With DFT (r2SCAN), we obtain for InAu11Ca (space group C2/m) a L* of 86, a colour parameter a* of 0.00, a colour coordinate b* of 15 and a CIELAB chroma C* of 15. With DFT (r2SCAN), we obtain for CaSiTeO6 (space group P312) (temperature: 300 K) a lattice thermal conductivity along the a axis within a single 100 nm grain of 11 W/m-K, a single-grain lattice thermal conductivity κl (b axis, 100 nm grain) of 11 W/m-K and a phonon thermal conductivity in the c direction inside one 100 nm grain of 4.1 W/m-K. Calculations on Bi2LaLi3 (space group P-3m1) with HSE06 + spin-orbit coupling yield an intrinsic carrier concentration ni at room temperature of 5.6e+19 cm⁻³, an intrinsic carrier concentration ni at T = 600 K of 7.8e+19 cm⁻³ and an intrinsic carrier concentration ni at T = 900 K of 1.2e+20 cm⁻³. With r²SCAN+rVV10 shifted to the HSE06 gap, we obtain for C16H10Cl4O6Zn (space group P-1) a refractive index extrapolated to infinite wavelength of 1.76, a high-frequency dielectric constant of 3.09, a n at 589 nm of 1.80, a double refraction at long wavelengths of 0.187, a double refraction for 589 nm light of 0.208 and an Abbe number Vd of 26. Calculations on NdPtIn (space group P-62m) with DFT (r2SCAN) yield a L* of 77, a colour parameter a* of -2, a colour coordinate b* of 5 and a CIELAB chroma C* of 5. With DFT (r2SCAN), we obtain for Rh3Y4 (space group I-43d) an elastic shear modulus of 23.3 GPa, a Young's modulus of 64.0 GPa, a Poisson's ratio of 0.38, a D_calc of 7.01 g cm⁻³, an inverse volume compressibility of 86.8 GPa and a universal anisotropic index of 1.2. With DFT (r2SCAN), we obtain for RuTlCs2F6 (space group Fm-3m) a net magnetization of 0.058 T. With DFT (r2SCAN), we obtain for Sr2Rh4Sn3Sb (space group P-4m2) an average QTAIM atomic volume of Sr of 18.8 Å3, an average QTAIM atomic volume of Rh of 23.4 Å3, an average QTAIM atomic volume of Sn of 22.3 Å3 and an average QTAIM atomic volume of Sb of 23.9 Å3. Calculations on In4NAs2Sb (space group Cm) with BEEF-vdW yield a theoretical band-gap energy of 0.0 eV. Calculations on Nb4GaS8 (space group F-43m) (at 8 GPa) with GFN1-xTB (tight binding) yield a volume per atom of 16 Å³ per atom. As measured, Nb4GaS8 (F-43m) at ambient pressure has a volume of 19.15 Å³/atom (50 K, diffraction). With DFT (r2SCAN), we obtain for HfScNaO4 (space group Pmc2_1) a formation enthalpy of -3.4 eV/atom. Calculations on Fe44P25Co17Si14 glass with DFT (r2SCAN) (remark: a learned potential made the glass) yield a material density of 6.60 g cm⁻³. With DFT (r2SCAN), we obtain for AuLiF6 (space group R-3) a position of the strongest infrared absorption band of 620 1/cm, an intensity of the strongest IR band of 497 km/mol, a total infrared intensity of 1766 km/mol and a highest LO frequency of the IR-active modes of 669 1/cm. Calculations on Pt6Ti2B (space group Fm-3m) with TM yield a N(E) within ~0.2 eV of EF of 1.251 states/eV per atom, a spin polarization around the Fermi energy of 60.80 % and a largest single-site spin moment (m_max) of 0.842 Bohr magnetons. With r²SCAN+U, we obtain for FeAlO5P (space group P2_1/c) an electron occupation of the 2p subshell per oxygen atom of 5.2 and a centroid of the occupied O 2p PDOS (E_VBM = 0) of -4.65 eV. Calculations on the CdLi2SiS4(120) surface (space group Pmn2_1) (top layer Li, then S, Cd, half a plane of S and S) with DFT (r2SCAN) yield a surface energy σ of 0.3 J/m². Calculations on InBiBa2Se5 (space group Cmc2_1) with r²SCAN and r²SCAN+rVV10 yield a high-frequency dielectric constant of 7.35, an ionic contribution to the dielectric constant of 15.2, a refr. index of 2.71, a Δn of 0.257, a sub-bandgap reflectance of 0.213 and an electronic dipole polarizability of 44.3 Å³ per formula unit. Calculations on KPt2 (space group P6/mmm) with r²SCAN+rVV10 yield a D_calc of 9.20 g cm⁻³, an energy above the convex hull of competing phases of 418 meV atom⁻¹, a cohesive energy per atom of 4.23 eV/atom and a total density of states (TDOS) at EF of 0.94 per eV per atom. With hybrid DFT (HSE06), we obtain for MoZrGaO6 (space group P4_2nm) a maximum absolute site-projected moment within Mo spheres of 0.52 Bohr magnetons. With DFT (r2SCAN), we obtain for the (111) surface of Mn5PdPt4 (space group C2/m) a surface energy σ of 2.0 J/m². Calculations on rhombohedral InSe (0001) with a Ba2ZnBi2 (011) overlayer, lattice match 2 with r²SCAN+rVV10 yield a W_sep of 0.323 J/m², a shortest nearest-neighbor distance across the interface of 2.46 Å and an interface dipole potential of -0.681 eV. Calculations on Ga2AuZr2 (space group P4/mbm) with DFT (r2SCAN) yield an unscreened plasma frequency of 2.56 eV, a root mean square (RMS) electron velocity on the Fermi surface of 4.08 ×10⁵ m/s, an interconnect figure of merit ρλ of 31.4 ×10⁻¹⁶ Ω m², an ωp,min of 1.83 eV, a plasma frequency along the direction where it is highest of 3.59 eV and a product of resistivity and electron mean free path along the most favourable axis of 15.9 ×10⁻¹⁶ Ω m². With DFT (r2SCAN), we obtain for URhTlS3 (space group Cmcm) a net spin moment of 0.0 μB per atom. With DFT (r2SCAN), we obtain for Fe2Sb (space group I4/mmm) a Fe 3d contribution to N(EF) in states per eV per Fe atom of 0.45, a Sb 5s contribution to N(EF) in states per eV per Sb atom of 0.028 and a Sb 5p contribution to N(EF) in states per eV per Sb atom of 0.27. Calculations on MnTa44B90 (space group C2/m) with DFT (r2SCAN) (remark: the magnetic order is undecided) yield a max. atomic moment of 3.56 Bohr magnetons, a net magnetization of 0.04 T and an absolute value of the spin polarization at EF of 0.00 %. With DFT (r2SCAN), we obtain for Ag2AuNi (space group R3m) a formation enthalpy of 0.1 eV/atom. Calculations on V_Ca in Ca3SiO (space group Imma) (Wyckoff site 8g, x = 0.25, y = 0.52, z = 0.25) with r²SCAN with HSE06 band edges yield a trap level Et − Ev (−1/0) of 0.00 eV, a trap depth Ec − Et (−1/0) of 0.58 eV, a trap level Et − Ev (−2/−1) of 0.01 eV and a trap depth Ec − Et (−2/−1) of 0.58 eV. With DFT (r2SCAN), we obtain for Sn2TaNbO7 (space group Cm) (+3% uniaxial strain along [001], other dimensions held) (remark: doubtful: two programs disagree under PBEsol) a maximum first-shell Sn–neighbour separation r_max of 2.731 Å. With DFT (PBEsol), we obtain for ZnNi7 (space group Fm-3m) a D_calc of 9.32 g cm⁻³ and a total density of states (TDOS) at EF of 1.21 per eV per atom. Calculations on CrFrTe2 (space group R3m) with hybrid DFT (HSE06) yield a theoretical band-gap energy of 1.1 eV. Calculations on PuMoO6 (space group P21/c) with r²SCAN+U yield a highest spin moment in any atom-centred sphere of 1.63 Bohr magnetons and an altermagnetic stabilisation energy, min E_other − min EAM of -0.8 meV per magnetic atom. Calculations on the TaMn2Se6(20-1) surface (space group C2/m) (top layer 2 Se, then Se) with r²SCAN+rVV10 yield an out-of-plane displacement of outer selenium atoms (positive away from the slab centre) of 0.02 Å.